AgMnF4 in P21/c by r²SCAN+U → m_e* (14° from [10−1]) 2.2 m₀, electron mass parallel to the b-axis 4.2 m₀, m_e* (17° from [101]) 6.1 m₀
CdAt in P-3m1, no. 164 by r²SCAN + SOC → spin-orbit-induced spin splitting in the valence band 0.00 meV, VB spin-splitting coefficient α 0.00 eV Å, SOC-induced conduction-band spin splitting 0.00 meV, conduction band spin splitting parameter α_c 0.00 eV Å
chalcopyrite MgSiN2 by DFT-HSE06 → calculated direct band gap 4.980 eV [measured: MgSiN2 (Pna21): smallest direct gap 6.35 eV (film, optical transmittance)]
C19H11NO2 in Pc by r²SCAN+rVV10 shifted to the HSE06 gap → n(589 nm) for E ⊥ bc 2.04, refractive index n_b at 589 nm 2.37, index of refraction for c-polarized light (589 nm) 4.59
SrNiZn2Ga in P4/mmm by DFT-r2SCAN → unscreened plasma energy of the conduction electrons 4.16 eV, smallest eigenvalue of the unscreened plasma frequency tensor 3.81 eV, lowest plasmon frequency 12.45 eV, solar-weighted absorptance of an optically thick sample 49 %, visible transmittance T_vis at a film thickness of 10 nm 19 %, width of the energy range where the principal components of Re ε differ in sign 0.00 eV
In4BiSb3 in I4mm, no. 107, under 1.5 GPa by DFT-HSE06 → calculated E_gap 0.00 eV
SrY5Ag6 in Cmmm by DFT-r2SCAN → bulk resistivity times mean free path along the axis where the product is largest 16.5 ×10⁻¹⁶ Ω m²
SrPd5Te2 in Immm, no. 71 by DFT-r2SCAN → width of the energy range where the principal components of Re ε differ in sign 0.00 eV, mean interband ε″ (800–2500 nm) 27